Simulation summary

YbBi<sub>2</sub>O<sub>4</sub>I (space group P4/mmm), T = 300 K by DFT (r2SCAN) -> κ<sub>ph</sub> ∥ a 8.2 W m-1 K-1, κ<sub>L</sub> along b 8.2 W m-1 K-1, c-axis phonon thermal conductivity k<sub>ph</sub> 1.5 W m-1 K-1
SrMg2Ir2B (space group P4/mmm) by DFT (r2SCAN) -> number of interstitial electrons per formula unit 0.76
HfTiMoNi (space group P4mm) by DFT-PBEsol -> cell volume per atom 15.4 Å^3/atom
ordered In<sub>1.5</sub>Al<sub>0.5</sub>O<sub>3</sub> (space group R-3), magnesium incorporated on the aluminum sublattice, 3b site (0, 0, 0.5) by DD-RSH-CAM (remark: further charges may be stable) -> (0/1−) CTL above the VBM 1.48 eV, (0/1−) CTL below the CBM 3.06 eV
Zn<sub>4</sub>InO<sub>5</sub>(NO<sub>3</sub>) (space group P2<sub>1</sub>) by r2SCAN+rVV10 -> shear modulus 22 GPa, Young's modulus E 57 GPa
Sm2CdGe2 (space group P4/mbm) by DFT (r2SCAN) -> Ge 4p electron count per atom (filled states) 3.1, DOS-weighted average of E − E<sub>F</sub> over occupied Ge 4p states -2.59 eV
MgBeSe<sub>2</sub> (space group Cm) by DFT (r2SCAN) -> NLO coefficient d<sub>powder</sub> 2.77 pm/V, maximum SHG coefficient d for parallel pump and harmonic polarizations 5.20 pm/V, Miller's ratio 0.046 pm/V
Tl<sub>2</sub>PtBrCl<sub>3</sub> (space group Amm2) by r2SCAN+rVV10 -> density-of-states mass of conduction electrons 0.84 m_0, electron effective density of states (Nc) at 300 K 1.9e+19 cm^-3, CB1–CB2 separation 2.13 eV, valence-band hole effective mass 0.62 m_0, effective hole mass for density of states calculations 0.60 m_0, effective density of states in the valence band at 300 K 1.2e+19 cm^-3
CuBe (space group Pm-3m), neutral Be vacancy, Be-rich by DFT (r2SCAN) -> formation energy of the unrelaxed defect 1.24 eV, change in net magnetic moment 0.0 μB
Ca2Ni4ZnP3 (space group P-4m2) by DFT (r2SCAN) -> imaginary part of the dielectric constant due to interband transitions at 3 eV 7.3, imaginary part of the dielectric constant due to interband transitions at 5 eV 7.5
W3Fe5 (space group P4/mmm), at 4.5 GPa by DFT-PBEsol -> lowest q = 0 optical phonon frequency ν<sub>opt</sub> (minus sign if imaginary) 83.89 cm⁻¹
La6TeSe3S2 (space group C2/m) by hybrid DFT (HSE06) -> theoretical energy gap 0.00 eV
CaAg<sub>2</sub>Bi<sub>2</sub> (space group P4/nmm), (1 1 2) surface by DFT (r2SCAN) -> E<sub>vac</sub> − E<sub>F</sub> 4.14 eV
rhombohedral dysprosium oxyfluoride, dysprosium self-interstitial by r2SCAN with HSE06 band edges -> ZPL position for hole capture by a center of charge +2 4.18 eV, lattice relaxation energy for hole capture by the +2 charge state 0.85 eV, mean phonon energy E<sub>ph</sub> for capture of a hole by the +2 charge state 59 meV, Huang–Rhys factor S (lower bound, hole capture, q = +2) 14.4, classical activation energy for non-radiative capture of a hole by the defect with charge +2 3.28 eV, luminescence band maximum for radiative capture of a hole by the defect with charge +2 3.33 eV
La<sub>4</sub>Pt<sub>3</sub>Au<sub>5</sub> (space group Pm) by DFT (r2SCAN) -> resistivity × MFP, worst axis 30.2 ×10⁻¹⁶ Ω m²
Sc<sub>3</sub>Ti<sub>6</sub>N<sub>8</sub> (space group P-31m) by DFT (r2SCAN) -> total magnetic moment per atom 0.00 Bohr magnetons per atom
BaSbTe<sub>3</sub> (space group P2<sub>1</sub>2<sub>1</sub>2<sub>1</sub>) by r2SCAN+rVV10 -> cell volume per atom 35.5 Å^3/atom; vs measured: volume = 35.51 Å³/atom (diffraction)
wurtzite indium phosphide by DFT (LDA) -> lowest q = 0 optical phonon frequency ν<sub>opt</sub> (minus sign if imaginary) 51.69 cm⁻¹
Ta4WMo (space group P4/mmm) by DFT (r2SCAN) -> resistivity × MFP, worst axis 13.3 ×10⁻¹⁶ Ω m²
Cu<sub>2</sub>ZnBr<sub>4</sub> (space group P-42m) by hybrid DFT (HSE06) -> ΔH<sub>f</sub> -0.79 eV per atom
melt-quenched amorphous Ta<sub>2</sub>O<sub>5</sub>, vacancy on the oxygen site by hybrid DFT (HSE06) (remark: this method failed its lab check; a learned potential made the glass) -> σ of ε(+2/+1) − E<sub>VBM</sub> over sites 0.17 eV, σ of ε(+1/0) − E<sub>VBM</sub> over sites 0.34 eV, σ of ε(0/-1) − E<sub>VBM</sub> over sites 0.24 eV, σ of ε(-1/-2) − E<sub>VBM</sub> over sites 0.32 eV, σ of ε(+2/0) − E<sub>VBM</sub> over sites 0.23 eV, σ of ε(+1/-1) − E<sub>VBM</sub> over sites 0.23 eV
Ti<sub>5</sub>V<sub>3</sub>C<sub>2</sub>N<sub>2</sub> (space group Cm), oxygen incorporated on the carbon sublattice (next to 3 Ti and 3 V), 1 in every 4 substituted by DFT (r2SCAN) -> substitution energy E<sub>sub</sub> -2.73 eV
IrSF (space group P3m1), negative charge carriers (e⁻) by r2SCAN + spin-orbit coupling (remark: The undoped crystal's own electrons and holes change the coefficient by 10 μV/K or more up to 10¹⁸ per cm³ at 900 K, and the second set's often at heavier doping and lower temperature too. Those values hang on the gap, and on giving electrons and holes the same relaxation time. r2SCAN usually makes a gap too narrow. HSE06 gives these bands a gap of 1.90 eV) -> peak relaxation-time-normalized power factor at 300 K 29 ×10¹⁰ W/(m K² s), peak relaxation-time-normalized power factor at 600 K 55 ×10¹⁰ W/(m K² s), peak relaxation-time-normalized power factor at 900 K 69 ×10¹⁰ W/(m K² s)
La<sub>2</sub>Zn (space group I4/mmm) by DFT (r2SCAN) -> wavelength of the reflectance dip 670 nm, dip reflectivity R<sub>dip</sub> 60 %